{"formula": "AuCuIn", "sg": "F-43m, no. 216", "xc": "PBEsol", "formation energy per atom [eV/atom]": 0.03}
{"formula": "Cu2Be3S4", "sg": "P-4m2, no. 115", "xc": "r2SCAN", "V/N [Å3/atom]": 14.4}
{"formula": "LiBeN", "sg": "P4/nmm, no. 129", "xc": "rev-vdW-DF2", "V/N [Å3/atom]": 7.2, "lab value": "LiBeN (P21/c): volume = 8.58 Å³/atom (diffraction)"}
{"formula": "CaZn5", "sg": "P6/mmm, no. 191", "xc": "r2SCAN", "DOS within ~0.2 eV of E_F [states/eV per atom]": 0.310, "polarization-averaged intraband plasma energy [eV]": 6.349, "intraband plasma frequency ω_p (E ∥ ab) [eV]": 6.017, "Drude plasma energy ħω_p along the c axis [eV]": 6.965, "ρ_0λ averaged over transport directions [10⁻¹⁶ Ω m²]": 11.82, "ρλ figure of merit for basal-plane transport [10⁻¹⁶ Ω m²]": 12.34}
{"formula": "RbZn2(SeO3)2(OH)", "sg": "P-1, no. 2", "xc": "r2SCAN", "hole polaron level above the VBM [eV]": 2.04, "stabilisation energy of the self-trapped hole relative to the delocalised hole [eV]": 0.66}
{"formula": "NaRh3B2", "sg": "P6/mmm", "xc": "r2SCAN with the coupling to phonons", "linear specific heat coefficient at the r2SCAN level [mJ/(mol K²)]": 4.87}
{"formula": "BiP", "sg": "P63mc", "xc": "r2SCAN", "V/N [Å3/atom]": 28.2}
{"formula": "PdPtSbSn", "sg": "P3m1", "xc": "PBE", "DOS within ~0.2 eV of E_F [states/eV per atom]": 0.431, "avg. Fermi velocity v_F [10⁵ m/s]": 7.170}
{"formula": "α-BiFeO3", "case": "(0001) in-plane biaxial strain of +2.4%", "xc": "PBEsol", "remark": "doubtful", "m_e* [m₀]": 4.10}
{"formula": "fluorite CaF2", "case": "(001) in-plane biaxial strain of -0.5%", "xc": "PET-OMat-S (machine-learned potential)", "strain energy per atom [meV/atom]": 0.385, "mean in-plane stress σ_∥ (positive = tensile) [GPa]": -0.889}
{"formula": "Zr6PdAl", "sg": "Pm-3, no. 200", "xc": "PBEsol with the coupling to phonons", "electronic specific heat coefficient γ [mJ/(mol K²)]": 34.45}
{"formula": "CsCrVF6", "sg": "Imma", "xc": "r2SCAN", "crystal density [g/cm³]": 4.10, "energy above the lowest-energy combination of other phases [meV/atom]": -2, "cohesive energy of the solid [eV/atom]": 4.73, "density of states at the Fermi energy [per eV per atom]": 0.31}
{"formula": "cubic spinel Zn2GeO4", "xc": "HSE06", "V/N [Å3/atom]": 10.4, "lab value": "Zn2GeO4 (R-3): volume = 13.41 Å³/atom (diffraction)"}
{"formula": "(C3H3N3)2(I2)", "sg": "P-1", "xc": "r2SCAN+D4", "crystal density [g/cm³]": 2.30}
{"formula": "Nb3Re3Si2P", "sg": "P-62m, no. 189", "xc": "PBE", "crystal density [g/cm³]": 11.36, "energy above the lowest-energy combination of other phases [meV/atom]": 68, "cohesive energy of the solid [eV/atom]": 6.84, "density of states at the Fermi energy [per eV per atom]": 0.52}
{"formula": "Pb2Th5O12", "sg": "C2/m, no. 12", "xc": "PBEsol", "formation energy per atom [eV/atom]": -3.27}